Calculated properties

We ran PET-OMat-S+D3(BJ) (machine-learned potential) on Hf3Se5Te [R3] and found that its volume per atom is 25.2 Å^3/atom.

We ran r2SCAN+U+rVV10 on Cu2PuCl6 [P21/c] and found that its volume per atom is 23.9 Å^3/atom.

When Sc2GeSb2Te7 [P-3m1] is calculated with rVV10, the volume per atom is 32.0 Å^3/atom.

When AuCu2SbS4 [I-42m] (-1% [001] uniaxial strain) is calculated with DFT-PBEsol, the volume per atom is 20.1 Å^3/atom.

When Ba3AsOCl [P2_1/m] is calculated with r2SCAN+rVV10, the volume per atom is 31.6 Å^3/atom.

When Ag4AuF5 [Immm] is calculated with DFT-r2SCAN, the volume per atom is 15.6 Å^3/atom.

When NaFeCoAs2 [I-4m2] is calculated with DFT-r2SCAN, the volume per atom is 18.3 Å^3/atom.

When InCr5Se8 [C2/m] is calculated with DFT-r2SCAN, the volume per atom is 21.6 Å^3/atom.

When Rb2NdErTe4 [P2/m] is calculated with r2SCAN+rVV10, the volume per atom is 37.5 Å^3/atom.

In the lab, AuIn2 (Fm-3m) shows a volume of 22.91 Å³/atom (diffraction). We ran PET-OMAD-S (machine-learned potential) on AuIn2 [Fm-3m] and found that its volume per atom is 23.3 Å^3/atom.

When AgInSe2 (I-42d) is measured, the volume is 27.00 Å³/atom (diffraction). When AgInSe2 [R3m] is calculated with DFT-PBEsol, the volume per atom is 27.5 Å^3/atom.

When CsTlPdCl4 [Pmmm] is calculated with r2SCAN+rVV10, the volume per atom is 32.8 Å^3/atom.

When In7As2Sb5 [R3m] (+0.75% [11-20] uniaxial strain) is calculated with DFT-PBEsol, the volume per atom is 32.9 Å^3/atom.

We ran r2SCAN+rVV10 on SbTe3 [C2/m] and found that its volume per atom is 33.7 Å^3/atom.

We ran DFT-r2SCAN on HfZr2PdNi3Sb4 [Pm] (+0.8% biaxial strain in the (001) plane) and found that its volume per atom is 19.5 Å^3/atom.

We ran r2SCAN+U on CaCo2(P2O7)2 [P1] and found that its volume per atom is 11.8 Å^3/atom.

In experiments on C6H6F4N2O3 (P21), the volume is 10.18 Å³/atom (150 K, diffraction). We ran r2SCAN+rVV10 on C6H6F4N2O3 [P2_1] and found that its volume per atom is 9.6 Å^3/atom.

When Co7Ge2 [P-3m1] is calculated with DFT-r2SCAN, the volume per atom is 11.3 Å^3/atom.

We ran DFT-r2SCAN on Zr2RhGa2 [C2/m] and found that its volume per atom is 18.0 Å^3/atom.

Experimentally, ThOTe (P4/nmm) has a volume of 21.47 Å³/atom (diffraction). We ran r2SCAN+rVV10 on ThOTe [P4/nmm] and found that its volume per atom is 21.7 Å^3/atom.

When Y3CoScS7 [P6_3] is calculated with SevenNet-0 (machine-learned potential), the volume per atom is 21.2 Å^3/atom.

As measured, C6H15CdN9O3 (Cc) has a volume of 9.57 Å³/atom (296 K, diffraction). When C6H15CdN9O3 [Cc] is calculated with r2SCAN+rVV10, the volume per atom is 8.8 Å^3/atom.

When Ca6NiSb2 [P-62m] is calculated with r2SCAN+rVV10, the volume per atom is 29.4 Å^3/atom.

When Ta3Ru4Cu [Pmmm] (+3% uniaxial strain along [001]) is calculated with DFT-PBEsol, the volume per atom is 14.9 Å^3/atom.

We ran revPBE on La3Ni [Pnma] and found that its volume per atom is 31.4 Å^3/atom.

We ran PET-OMAD-S+D3(BJ) (machine-learned potential) on ordered AgIn0.5Ga0.5SeTe [C2] (+3% biaxial strain parallel to (001)) and found that its volume per atom is 28.3 Å^3/atom.

In the lab, unstrained SrRuO3 (Pnma) shows a volume of 12.08 Å³/atom (diffraction). We ran PET-OMat-S (machine-learned potential) on SrRuO3 [I4/mcm] (+2.4% biaxial strain parallel to (100)) and found that its volume per atom is 12.7 Å^3/atom.

We ran GFN1-xTB (tight binding) on In3Ga2P5 [I-4m2] and found that its volume per atom is 24.6 Å^3/atom.

When Mn2Fe4PdNi5 [Pmm2] is calculated with DFT-r2SCAN (remark: doubtful: it relaxed to a cell whose proportions differ from the given one's by over 8%), the volume per atom is 12.0 Å^3/atom.

We ran DFT-HSE06 on CsSiSe3 [P-1] and found that its volume per atom is 34.8 Å^3/atom.

When Zr3Pd2Ni2Bi2P2 [Pm] is calculated with DFT-r2SCAN, the volume per atom is 18.4 Å^3/atom.

We ran DFT-r2SCAN on Co7Al12 [P-1] and found that its volume per atom is 12.9 Å^3/atom.